{"compound": "Ni4Pd3Cu", "space_group": "P4/mmm", "system": "u: 3.0, double counting: fixed, bands: pbesol, kelvin: 600", "method": "PBEsol+DMFT at 600 K with U = 3 eV and a fixed double counting", "DMFT magnetic-ion character of the band-edge states (lesser of the two edge values, 0 if there is no gap or a broad band defines it) [%]": 0.00}
{"compound": "tetragonal GaCaN", "space_group": "P4/nmm", "method": "isotropic Eliashberg theory in r2SCAN", "superconducting transition temperature from isotropic Eliashberg theory [K]": 0.0}
{"compound": "spinel iron chromite", "method": "HSE06 hybrid DFT", "calculated E_gap [eV]": 3.11, "experiment": "FeCr2O4 (Fddd): band gap = 2.5 eV (single crystal, 10 K, optical conductivity onset from reflectivity)"}
{"compound": "(110) tetragonal InTb₂Ge₂ surface", "space_group": "P4/mbm", "method": "r2SCAN meta-GGA", "work function Φ [eV]": 3.54}